AgCu2TaSe4 (P-42m), V on Ta's site by r2SCAN+rVV10 with HSE06 band edges => FWHM at room temperature of the luminescence from hole capture by a centre of charge -1 0.17 eV
La<sub>2</sub>IrPdGe<sub>4</sub> (Amm2) by r²SCAN => absorption cross section per particle volume (C<sub>abs</sub>/V) for a small sphere immersed in water, 400 to 700 nm 18 μm²/μm³, absorption cross section per particle volume (C<sub>abs</sub>/V) for a small sphere immersed in water, 700 to 1350 nm 7.2 μm²/μm³
HfMoSi<sub>2</sub>C<sub>4</sub> (P3m1) by r²SCAN => heat of formation 0.07 eV per atom
In4S3 (Pnnm) by r2SCAN+rVV10 => phonon free energy at 50 K 26 meV atom⁻¹, phonon free energy at 100 K 20 meV atom⁻¹, phonon free energy at 200 K -6 meV atom⁻¹, phonon free energy at 298 K -42 meV atom⁻¹, phonon free energy at 600 K -196 meV atom⁻¹, phonon free energy at 1000 K -460 meV atom⁻¹
Mg<sub>2</sub>Al<sub>2</sub>S<sub>3</sub>Te<sub>2</sub> (P-3m1), -2.4% equibiaxial strain in (0001), other strain components zero by MACE-MPA-0+D3(BJ) (machine-learned potential) => min. optical phonon freq. at Γ (imag. as negative) 30.96 1/cm
Ni2In3 on InP(001) by r2SCAN with HSE06 band edges (remark: this method failed its lab check) => n-type barrier height 0.42 eV, p-type barrier height 0.92 eV
LaCo<sub>2</sub>B<sub>2</sub> (I4/mmm) by r²SCAN => computed band gap 0.00 eV; vs lab value: band gap = 0 eV (metallic, no gap)
CoCr<sub>2</sub>Se<sub>4</sub> (C2/m) by r²SCAN => heat of formation -0.68 eV per atom
MnPtI6 (P-31m) by r2SCAN+U+rVV10 => electron effective mass in the ab plane 3.0 m₀, electron effective mass m<sub>e</sub>* along the c direction 1.2 m₀
chalcopyrite MgSnSb<sub>2</sub>, O<sub>Sb</sub> defect, under the most favorable growth conditions for the defect by r2SCAN+rVV10 with HSE06 band edges => defect formation energy at the valence band maximum (q = +1) 2.96 eV, defect formation energy at the valence band maximum (q = 0) 3.14 eV, defect formation energy at the valence band maximum (q = -1) 3.47 eV
Ni4AmO8 (C2/m) by HSE => magnitude of the largest Am magnetic moment within atomic spheres 4.80 μB, magnitude of the largest Ni magnetic moment within atomic spheres 1.65 μB
In<sub>3</sub>AlTe<sub>4</sub> (Pmn2<sub>1</sub>) by r2SCAN+rVV10 => electronic density of states at the Fermi level N(E<sub>F</sub>) 0.25 per eV per atom
RbZn(SO<sub>4</sub>)Cl (P2<sub>1</sub>/c) by r²SCAN => electron effective mass at 7° from [10−1] 0.49 m₀, effective mass of electrons along the crystallographic b axis 0.51 m₀, effective mass of electrons in the [101] direction 0.59 m₀
C14H16Cl2PtS2 (P-1) by r2SCAN+rVV10 shifted to the HSE06 gap => threshold energy for direct absorption of 1 per micrometer 4.56 eV, computed excess of the optical onset over the energy gap 0.64 eV, threshold energy for direct absorption of 10 per micrometer 4.77 eV, absorption coefficient at 589 nm from direct transitions 0.00 per μm, ideal solar cell efficiency for a 0.5 μm thick absorber with direct absorption only 0.0 %
YCuTe2 (P2/m) by r²SCAN => LTC in the direction of easiest heat flow at room temperature from the phonon Boltzmann equation at the r2SCAN level 2.38 W/(m·K)
GdS<sub>2</sub>Br<sub>2</sub> (P-1) by r2SCAN+rVV10 => energy above the hull (EAH) 66 meV atom⁻¹, cohesive energy 4.15 eV per atom, theoretical density 3.97 g/cm3